{"compound": "Ti6MoRu", "space_group": "I4/mmm", "method": "r²SCAN", "remark": "The state that began with all its spins parallel has lost its moments, and lies 39 meV per spin above this order in r2SCAN, which is far less than parallel spins do in the model. So its spins don't follow the model, and none of these values can be relied on", "antiferromagnetic-to-paramagnetic transition temperature [K]": 305, "magnetic transition temperature (MFA) [K]": 438, "ΘCW [K]": -328, "total magnon bandwidth W_mag [meV]": 158}
{"compound": "LiNiCl4", "space_group": "P-1", "method": "r2SCAN+U+rVV10", "antiferromagnetic-to-paramagnetic transition temperature [K]": 29, "magnetic transition temperature (MFA) [K]": 37, "ΘCW [K]": -4.0, "total magnon bandwidth W_mag [meV]": 24, "speed of the fastest magnons [km/s]": 8.6, "slowest magnon speed [km/s]": 5.1}
{"compound": "NiIrO4", "space_group": "Cmmm", "method": "r²SCAN", "antiferromagnetic-to-paramagnetic transition temperature [K]": 357, "magnetic transition temperature (MFA) [K]": 506, "total magnon bandwidth W_mag [meV]": 363, "speed of the fastest magnons [km/s]": 54}
{"compound": "VCo2Ga3", "space_group": "P4/mmm", "method": "r²SCAN", "remark": "The state that began with all its spins parallel has moments of quite other sizes and reversed spins on V, and lies 45 meV per spin above this order in r2SCAN, which is far less than spins in those directions do in the model. So its spins don't follow the model, and none of these values can be relied on", "antiferromagnetic-to-paramagnetic transition temperature [K]": 981, "magnetic transition temperature (MFA) [K]": 1480, "ΘCW [K]": -991, "total magnon bandwidth W_mag [meV]": 606, "slowest magnon speed [km/s]": 120}
{"compound": "NbVPt2", "space_group": "Cmmm", "method": "r²SCAN", "remark": "The state that began with all its spins parallel has lost its moments, and lies 70 meV per spin above this order in r2SCAN, which is far less than parallel spins do in the model. So its spins don't follow the model, and none of these values can be relied on", "antiferromagnetic-to-paramagnetic transition temperature [K]": 321, "magnetic transition temperature (MFA) [K]": 718, "ΘCW [K]": -597, "total magnon bandwidth W_mag [meV]": 313, "speed of the fastest magnons [km/s]": 110}
{"compound": "CaWSbO6", "space_group": "C2/c", "method": "r2SCAN+U", "antiferromagnetic-to-paramagnetic transition temperature [K]": 21, "magnetic transition temperature (MFA) [K]": 43, "ΘCW [K]": -42, "total magnon bandwidth W_mag [meV]": 22, "speed of the fastest magnons [km/s]": 16, "slowest magnon speed [km/s]": 1.4}
{"compound": "VCoIr", "space_group": "P63/mmc", "method": "r²SCAN", "antiferromagnetic-to-paramagnetic transition temperature [K]": 384, "magnetic transition temperature (MFA) [K]": 577, "ΘCW [K]": -732, "total magnon bandwidth W_mag [meV]": 372, "speed of the fastest magnons [km/s]": 79}
{"compound": "Li2MnSiO4", "space_group": "Pc", "method": "r2SCAN+U", "antiferromagnetic-to-paramagnetic transition temperature [K]": 7.5, "magnetic transition temperature (MFA) [K]": 15, "ΘCW [K]": -17, "total magnon bandwidth W_mag [meV]": 1.7, "speed of the fastest magnons [km/s]": 1.1, "slowest magnon speed [km/s]": 0.26, "experiment": "Li2MnSiO4 (Pmn21): Néel temperature = 12 K (from the magnetic susceptibility, on a powder)"}
{"compound": "FeAl2I8", "space_group": "C2/m", "method": "r2SCAN+U+rVV10", "antiferromagnetic-to-paramagnetic transition temperature [K]": 2.5, "magnetic transition temperature (MFA) [K]": 3.6, "ΘCW [K]": -3.9, "total magnon bandwidth W_mag [meV]": 0.48, "speed of the fastest magnons [km/s]": 0.43, "slowest magnon speed [km/s]": 0.22}
{"compound": "Sc2ZrZn", "space_group": "P4/mmm", "method": "r²SCAN", "remark": "With all its spins parallel, the crystal lies 3.0 meV per spin above this order in r2SCAN, which is far less than in the model. So its spins don't follow the model, and none of these values can be relied on", "antiferromagnetic-to-paramagnetic transition temperature [K]": 80, "magnetic transition temperature (MFA) [K]": 116, "ΘCW [K]": -40, "total magnon bandwidth W_mag [meV]": 153, "speed of the fastest magnons [km/s]": 48, "slowest magnon speed [km/s]": 16}
{"compound": "Rb2TlFeO4", "space_group": "I-4", "method": "r2SCAN+U", "antiferromagnetic-to-paramagnetic transition temperature [K]": 24, "magnetic transition temperature (MFA) [K]": 36, "ΘCW [K]": -70, "total magnon bandwidth W_mag [meV]": 5.5, "speed of the fastest magnons [km/s]": 3.3, "slowest magnon speed [km/s]": 1.5}
{"compound": "Zn2MnSiO4(OH)2", "space_group": "P21/c", "method": "r2SCAN+U", "antiferromagnetic-to-paramagnetic transition temperature [K]": 24, "magnetic transition temperature (MFA) [K]": 58, "ΘCW [K]": -61, "total magnon bandwidth W_mag [meV]": 6.7, "speed of the fastest magnons [km/s]": 2.7}